Computed values

Task: estimate the HSE06+D3 result for zinc blende ZnPo.
Answer: magnetic moment 0.00 μB per atom

Q: What does r²SCAN+U+rVV10 give for calcium manganese iodide (CaMn2I6) (space group P-31m)?
A: The magnetic moment is 0.00 μB per atom.

Task: estimate the r2SCAN result for gold aluminum chromium sulfide (AuAlCr4S8) (space group F-43m).
Answer: magnetic moment 0.00 μB per atom

Task: estimate the r2SCAN result for Y4Ni2Ag (space group Cc).
Answer: magnetic moment 0.00 μB per atom

Measurements on MnCr2S4 (Fd-3m) find a saturation moment per atom of 0.1757 μB (single crystal, 1.8 K, SQUID magnetometry).
Task: estimate the PBEsol result for spinel MnCr2S4.
Answer: magnetic moment 0.14 μB per atom

Task: estimate the r2SCAN result for intermetallic LaCo2Sn2 (space group P4/nmm).
Answer: magnetic moment 0.00 μB per atom

Task: estimate the r2SCAN result for ThFe2GeSi (space group I4mm).
Answer: magnetic moment 0.00 μB per atom

Q: What does r2SCAN give for CrB-type VB (space group Cmcm)?
A: The magnetic moment is 0.00 μB per atom.